According to DFT (LDA), Ti₆GeSb (Pm-3) has a volume of 15.8 Å³ per atom.

According to DFT-r2SCAN, Sr₂Au₇In₂ (C2/m) has a R(450 nm) of 58 %, a R(550 nm) of 68 %, a R(633 nm) of 69 % and a R(650 nm) of 69 %.

According to DFT-r2SCAN, Y4Ge2SeS (R3m) has a volume of 24.9 Å³ per atom.

At the DFT-HSE06 level, the (001) surface of Pb2NbO2(SeO3)2Cl (P21) (ending in Cl over Pb and O, from the bulk band edges) shows a VBM depth below vacuum of 7.62 eV.

According to DFT-r2SCAN, CaMg₂Ni (Cmcm) has an average Ca Bader charge of 1.28 e, an average Mg Bader charge of 0.94 e and an average Ni Bader charge of -3.16 e.

At the DFT-r2SCAN level, Sr₃IrGa (Pmmn) shows an orbital-resolved DOS at EF for Sr 4d (eV⁻¹ per Sr atom) of 0.43, an orbital-resolved DOS at EF for Ir 5d (eV⁻¹ per Ir atom) of 0.39, an orbital-resolved DOS at EF for Ga 4s (eV⁻¹ per Ga atom) of 0.032 and an orbital-resolved DOS at EF for Ga 4p (eV⁻¹ per Ga atom) of 0.82.

According to DFT-HSE06, CuPt4 (I4/m) (+1.6% biaxial strain in the (001) plane, other dimensions held) (remark: without LO-TO splitting) has a maximum zone-center phonon frequency (no LO-TO splitting) of 173 cm^-1.

At the DFT-r2SCAN level, Ti₂TaZn₆ (P6/mmm) shows a DOS(EF) (with SOC) of 0.54 per eV per atom and a cohesive energy with SOC of 3.01 eV per atom.

According to DFT-r2SCAN, Ca₂NiCuAs₂ (P-6m2) has an average Bader volume of Ca of 13.7 Å³, an average Bader volume of Ni of 17.9 Å³, an average Bader volume of Cu of 17.2 Å³ and an average Bader volume of As of 27.6 Å³.

According to r²SCAN+rVV10, ZrAt₂ (P2₁/m) has a shortest Zr–At distance of 3.00 angstrom.

At the PBEsol+DMFT at 600 K with a fixed double counting, paramagnetic level, SrLaFeTiSiN3 (P4/nmm) (double counting: fixed, bands: pbesol, kelvin: 600) shows an energy gap from paramagnetic DMFT of 0.0 eV, a DFT+DMFT mass enhancement factor of 2.51, a DMFT electronic specific heat coefficient per formula unit of 14.4 mJ/(mol K²), a largest PM-state long-lived site magnetic moment along one axis calculated with DMFT of 1.14 μB and a maximum DMFT instantaneous local moment √⟨m_z²⟩ of 2.01 μB.

According to r²SCAN+U, Sr₂NiIrO₆ (P1) has a K/μ of 3.68, a speed of longitudinal sound waves of 5.37 km/s, a transverse sound velocity of 2.40 km/s, an average elastic wave velocity vm of 2.71 km/s, a Debye characteristic temperature of 351 K and a minimum lattice thermal conductivity κ_min of 1.1 W/mK.

At the r²SCAN+U+rVV10 shifted to the HSE06 gap level, CoSiF₆·6H₂O (P-1) shows a static index of refraction (electronic only) of 1.42, an electronic part of the relative permittivity (εel) of 2.03, a refractive index at a wavelength of 589 nm of 1.43, a long-wavelength birefringence of 0.015, a refractive-index anisotropy at 589 nm of 0.014 and an Abbe number (νd) of 95. When CoSiF6(H2O)6 (phase not stated) is measured, the refractive index is 1.387 (at 589 nm, along c).

According to DFT-r2SCAN, ScNiRuZn (Pmmm) has an absorptive part of the interband relative permittivity at 3 eV of 15 and an absorptive part of the interband relative permittivity at 5 eV of 9.5.

At the DFT-PBEsol level, γ-ZrH (P42/mmc) shows a volume of 12.7 Å³ per atom. When ZrH (P42/mmc) is measured, the volume is 13.01 Å³/atom (diffraction).

According to r²SCAN+rVV10, TlGeBr₂Cl (Cm) has a theoretical direct band gap of 1.03 eV and a theoretical electronic band gap Eg with SOC included of 0.99 eV.

According to r²SCAN+rVV10 with HSE06 band edges, an Al(100) contact on CeO₂(111) (remark: this method failed a lab check: a barrier's change between two metals on one substrate) has an electron injection barrier of 0.703 eV and a hole injection barrier of 2.77 eV. Measurements on Al on CeO2 find a Schottky barrier for electrons of 0.62 eV (film, from 400-500 K data, MOS capacitor on p-Si, Schottky emission J-E).

According to DFT-r2SCAN, Zr2Au6Zn (C2/m) has a stiffness matrix element C11 of 250 GPa, a stiffness matrix element C12 of 91.7 GPa, a stiffness matrix element C13 of 128 GPa, a stiffness matrix element C22 of 219 GPa, a stiffness matrix element C23 of 89.9 GPa and a stiffness matrix element C33 of 244 GPa.

According to DFT-r2SCAN, Ba₆IrPt (R-3) has an average Bader volume of Ba of 47.9 Å³, an average Bader volume of Ir of 51.8 Å³ and an average Bader volume of Pt of 51.1 Å³.

At the r²SCAN+rVV10 level, Ba₂PbGe₂O₇ (P-1) shows a shear modulus of 23 GPa and an E of 62 GPa.

According to r²SCAN+U, Rb₂FeNpO₆ (Fm-3m) has a volume of 13.8 Å³ per atom.

At the DFT-r2SCAN level, the (11-20) surface of BaGa2Ge2 (P-3m1) (10.8 Å film) shows an E_surf of 0.51 J m⁻².

At the r²SCAN+rVV10 level, I41md NbP(101) on I4/mcm CoSn2(101) shows a work of separation of 2.15 J m⁻², a shortest film–substrate distance of 2.17 angstrom and a contact potential difference Φ(film) − Φ(substrate) of 0.143 eV.

According to r²SCAN+rVV10, (C₄H₁₀N₂)(C₆H₆O₂) (P-1) has an average Bader volume of C of 9.1 Å³, an average Bader volume of H of 5.5 Å³, an average Bader volume of O of 15.7 Å³ and an average Bader volume of N of 11.3 Å³.

At the DFT-r2SCAN level, CeCr₂CSi₂ (P4/mmm) shows a lattice parameter a of 3.970 angstrom and a c-axis lattice parameter of 5.245 angstrom. As measured, CeCr2CSi2 (P4/mmm) has a = 4.019, c = 5.29 Å (polycrystal, powder XRD).

According to r²SCAN with HSE06 band edges, Co on Sc's site in Sm2CoScO6 (P21/c) has a 0–0 transition energy for hole capture starting from charge state -2 of 3.60 eV, a lattice relaxation energy for hole capture by the -2 charge state of 0.32 eV, a mean phonon energy of the q → q + 1 hole-capture transition with q = -2 of 53 meV, a lower limit on the Huang–Rhys factor for hole capture by a center of charge -2 of 6.1, a classical activation barrier to radiationless hole capture at a centre of charge -2 of 8.34 eV and an emission peak energy for radiative hole capture in charge state -2 of 3.28 eV.

At the DFT-r2SCAN level, NaCuGaF₆ (P-31c) shows an energy above hull (E_hull) of 18 meV atom⁻¹, a cohesive energy of 4.03 eV per atom and a theoretical density of 4.00 g/cm3.

At the r²SCAN+rVV10 level, Sr₆Br₅Cl₇ (Amm2) shows a theoretical energy gap of 5.43 eV.

At the rVV10+U+SOC level, CeSnO4 (P4/mmm) (-4.5% biaxial strain in the (001) plane) shows a volume of 12.0 Å³ per atom.

At the SOGGA level, a slab model of the (100) surface of CeCoGe₃ (roughly 11 angstroms thick) shows a work function φ of 4.01 eV.

At the DFT-r2SCAN level, SrPt₄ZnSb (R-3) shows a Sb 5p orbital occupancy per atom of 3.3 and a band center ε_5p − EF of occupied Sb states of -4.36 eV.

At the DFT-r2SCAN level, YAg₃Se₃ (R-3) shows an energy separation between the two highest valence bands of 0.00 eV.